Calculated properties

According to HSE06, HfS$_{2}$ (space group #164) has a calculated monolayer energy gap of 2.13 eV.
According to r2SCAN+rVV10 shifted to the HSE06 gap, SnO (space group #64) has a calculated optical absorption onset relative to E$_{g}$ of 0.41 eV, a direct absorption edge (α = 10 μm⁻¹) of 2.73 eV, an optical absorption coefficient for vertical transitions at a wavelength of 589 nm of 0.00 per μm and a limiting efficiency of a 0.5-micrometre-thick solar cell based on the direct absorption spectrum of 10.0 %.
According to HSE06+D3(BJ), AlGa$_{2}$S$_{3}$ (space group #8) has a calculated E$_{g}$ of 2.7 eV.
At the r²SCAN level, VCoNi$_{3}$Si$_{7}$ (space group #38) shows an a of 3.770 Å, a lattice constant b of 7.623 Å and a unit-cell edge length c of 10.79 Å.
According to r²SCAN, NpFe (space group #227) has a Fermi-level DOS including spin-orbit effects of 0.85 per eV per atom.
According to r2SCAN+U+rVV10, NaLiCoCl$_{4}$ (space group #5) has a main component V$_{zz}$ of the EFG tensor at Na of -0.50 ×10²¹ V/m², an asymmetry parameter of the electric field gradient at Na of 0.11, a magnitude of the Na quadrupole coupling constant of 1.25 MHz, a max. NQR freq. (Na) of 0.626 MHz, a main component V$_{zz}$ of the EFG tensor at Li of -0.115 ×10²¹ V/m² and an asymmetry parameter of the electric field gradient at Li of 0.29.
According to r²SCAN, K$_{3}$La(AsO$_{4}$)$_{2}$ (space group #4) (remark: signs depend on the cell's orientation) has a SHG tensor component d$_{14}$ of -0.14 pm/V, a SHG tensor component d$_{23}$ of -0.14 pm/V, a SHG tensor component d$_{16}$ of 0.06 pm/V and a SHG tensor component d$_{22}$ of 0.05 pm/V.
At the r²SCAN level, HoCoGa$_{5}$ (space group #123) shows an unscreened intraband plasma energy of 4.82 eV, an unscreened plasma energy (minimum over polarisation directions) of 3.68 eV, a first (lowest) plasmon energy of 14.97 eV, a solar energy absorption of an opaque layer of 41 %, a light transmittance τ$_{v}$ of a 10 nm layer of 16 % and a spectral extent of optical hyperbolicity of 0.00 eV.
At the HSE06 level, a neutral Ge vacancy (4-fold site) in Sr2Zn4AlGe3 (space group P-4m2) (30-atom cell, from the pure elements) (remark: doubtful: it includes the strain energy of another functional's geometry) shows a formation energy E$_{f}$ of 1.2 eV.
At the r²SCAN level, RhIrZn$_{2}$ (space group #8) shows a minimum Rh–Zn interatomic distance of 2.58 Å and a minimum Ir–Zn interatomic distance of 2.59 Å.
According to r²SCAN, NaIrAs (space group #129) has an absorption cross section per unit volume of a small sphere in water from 400 to 700 nm of 13 μm²/μm³ and an absorption cross section per unit volume of a small sphere in water from 700 to 1350 nm of 9.1 μm²/μm³.
According to r²SCAN, V$_{Ti}$-mediated La$_{Ti}$ diffusion in TiO$_{2}$ (anatase, 5- charge state) (remark: this method missed its lab check) has an E$_{mig}$ for diffusion along [1 0 0] of 2.20 eV.
According to HSE06, CoCu5 (space group Cmmm) has a min. optical phonon freq. at Γ (imag. as negative) of -88.28 1/cm.
At the r2SCAN+rVV10 level, Cr$_{2}$TiTe$_{4}$ (space group #12) (remark: without LO-TO splitting) shows a highest optical phonon frequency at Γ of 242 1/cm.
At the r2SCAN+rVV10 level, Ba3SiI2 (space group Fddd) shows a total magnetic moment per atom of 0.0 μB per atom.
At the r²SCAN level, Ce2Pt2Cd (space group P4/mbm) shows a formation enthalpy of -1.0 eV atom⁻¹.
According to r²SCAN, Zn$_{2}$P$_{2}$S$_{7}$ (space group #5) has a zinc phonon band centre of 139 1/cm, a phosphorus phonon band centre of 401 1/cm and a sulfur phonon band centre of 257 1/cm.
At the GGA-PBEsol level, Hf$_{2}$MoPt (space group #123) shows an average volume per atom of 18 A^3/atom.
At the r²SCAN level, KSO$_{3}$Cl (space group #62) shows an energy above hull (E$_{hull}$) of 0.0 meV/atom, an E$_{coh}$ of 3.88 eV atom⁻¹ and a D$_{calc}$ of 2.37 g/cm^3.
At the r²SCAN level, Ca$_{4}$Pd$_{2}$Zn$_{3}$ (space group #12) shows a reflectivity (450 nm) of 57 %, a reflectivity (550 nm) of 67 %, a reflectivity (633 nm) of 71 % and a reflectivity (650 nm) of 71 %.
In experiments on SrTa2O6 (Pnma), the volume is 13.12 Å³/atom (diffraction). According to HSE06+D3, SrTa$_{2}$O$_{6}$ (space group #62) has an average volume per atom of 13 A^3/atom.
At the PBEsol+DMFT at 600 K with a fixed double counting level, Fe$_{2}$Si (space group #164) shows a magnetic-ion PDOS normalized to the total DOS at the poorer DMFT gap edge (0 when the gap is absent or determined by a wide band) of 0.00 % and a mean long-time local moment on iron in dynamical mean-field theory of 0.81 Bohr magnetons.
At the r²SCAN level, Ca$_{3}$Sc$_{2}$(SeO$_{3}$)$_{6}$ (space group #167) shows a calculated E$_{g}$ of 4.3 eV.
According to r²SCAN, VMn$_{4}$Ru (space group #5) has a ρλ along the worst axis of 24.6 ×10⁻¹⁶ Ω m².